Simulation summary

CsCl-type TiTc(110)/monoclinic Cu$_2$GeS$_3$(010) Schottky contact by r2SCAN+rVV10 with HSE06 band edges (remark: this method failed a lab check: a barrier's change between two metals on one substrate) => n-type Schottky barrier 0.25 eV, p-type Schottky barrier 0.98 eV
HgCu$_2$SiSSe$_3$ [Cm] by DFT-r2SCAN => E$_{form}$ -0.39 eV/atom
TiCu$_2$Te$_3$ [C2/m], vacancy on the titanium sublattice by r2SCAN with HSE06 band edges => (−/0) thermodynamic transition level above the valence band edge 0.01 eV, (−/0) thermodynamic transition level below the conduction band edge 0.38 eV, (2−/−) thermodynamic transition level above the valence band edge 0.05 eV, (2−/−) thermodynamic transition level below the conduction band edge 0.34 eV
CuAl2-type NiTa$_2$ by WC => mean density of states in a window of roughly ±0.2 eV centred on E$_F$ 1.002 states/eV per atom
Sn$_2$PoSe$_6$ [C2/m] by r2SCAN+rVV10 => formation energy relative to the convex hull 4 meV per atom, cohesive energy (E$_{coh}$) 3.17 eV/atom, calculated density 6.15 g/cc, formation energy per atom including spin-orbit coupling -0.290 eV/atom
SnTe$_2$Se$_6$ [C2/m] by r2SCAN+rVV10 => B/G 1.82, longitudinal speed of sound 3.03 km s⁻¹, transverse acoustic velocity 1.70 km s⁻¹, Debye sound velocity v$_D$ 1.90 km s⁻¹, Debye temperature 187 K, κ$_{ph}$,min 0.39 W/mK
AuTe2Br [Cm] by r2SCAN+rVV10 => interband ε$_2$ at 3 eV 15, interband ε$_2$ at 5 eV 6.7
CrNp2Cl8 [C2/m] by r2SCAN+U+rVV10 => CBM effective mass 28.00 m0
VO$_2$F [Cc] by DFT-r2SCAN => number of electrons in occupied 3d states per V atom 2.8, occupied V 3d band centre relative to the VBM -3.42 eV, number of electrons in occupied 2p states per O atom 4.6, occupied O 2p band centre relative to the VBM -2.31 eV, number of electrons in occupied 2p states per F atom 5.6, occupied F 2p band centre relative to the VBM -3.38 eV
ZnInAlTe$_4$ [I-4], random mixed crystal by DFT-HSE06 => calculated electronic band gap E$_g$ with SOC included 1.83 eV, calculated direct band gap 2.11 eV, calculated band gap bowing parameter 0.46 eV
TiZr$_3$Se [Pm-3m] by MACE-MPA-0 (machine-learned potential) (remark: without LO-TO splitting) => highest phonon wavenumber at q = 0 (without LO–TO splitting) 353 cm⁻¹
SnNaK$_2$Cl$_5$ [Cmc2$_1$] by r2SCAN+rVV10 => formation energy relative to the convex hull 75 meV per atom, cohesive energy (E$_{coh}$) 3.28 eV/atom, calculated density 2.59 g/cc, formation energy per atom including spin-orbit coupling -1.836 eV/atom
Sn$_5$CaSe$_6$ [C2/m], hole transport by HSE06 + spin-orbit coupling => thermopower S with 1e+18 carriers/cm³ at 600 K 358 μV K⁻¹, thermopower S with 1e+19 carriers/cm³ at 600 K 295 μV K⁻¹, thermopower S with 1e+20 carriers/cm³ at 600 K 159 μV K⁻¹, thermopower S with 1e+21 carriers/cm³ at 600 K 60 μV K⁻¹
ZnSc$_6$Te$_2$ [P-62m] by DFT-r2SCAN => density of states at the Fermi level with spin-orbit coupling 0.98 per eV per atom
Ru$_5$WSi$_4$ [P4/mmm] by SevenNet-0 (machine-learned potential) => shear modulus (VRH average) 56.04 GPa, Young's modulus (Voigt–Reuss–Hill average) 157.4 GPa, elastic constant C$_{11}$ 342.6 GPa, elastic constant C$_{12}$ 223.7 GPa, elastic constant C$_{13}$ 244.7 GPa, elastic constant C$_{33}$ 370.4 GPa
PtCuO$_3$ [Cmmm] by DFT-r2SCAN => spin-orbit-corrected cohesive energy E$_{coh}$ 4.21 eV/atom
Au$_3$Pd$_{12}$Mn [P4/mmm] by DFT-PBEsol => mean density of states in a window of roughly ±0.4 eV centred on E$_F$ 1.201 states/eV per atom, max. atomic spin moment m$_s$ 3.907 μ_B
IrCr$_2$O$_6$ [P4$_2$/mnm], (111) surface by DFT-r2SCAN => surface energy per unit area 1.62 J/m²
Ti$_3$SbO$_2$ [P-3m1], at 12 GPa by LDA+U => calculated energy band gap 0.00 eV
NdCsTe$_2$ [R-3m] by DFT-r2SCAN => ion-clamped dielectric constant (r²SCAN) 5.96
Bi$_3$NaCs [Fmmm] by DFT-r2SCAN => atomic volume 42.9 Å^3/atom
Ca(OH)2 [P-3m1] by r2SCAN+rVV10 (remark: without LO-TO splitting) => highest phonon wavenumber at q = 0 (without LO–TO splitting) 3790 cm⁻¹ [lab value: highest zone-centre phonon 3645 cm⁻¹ (brucite type, powder, infrared spectroscopy)]
SnAg$_2$TlBr$_8$ [P-1] by DFT-HSE06 => calculated energy band gap 0.49 eV
KAgMo6S6 [P-6], (10-10) surface by DFT-r2SCAN => surface energy per unit area 0.19 J/m²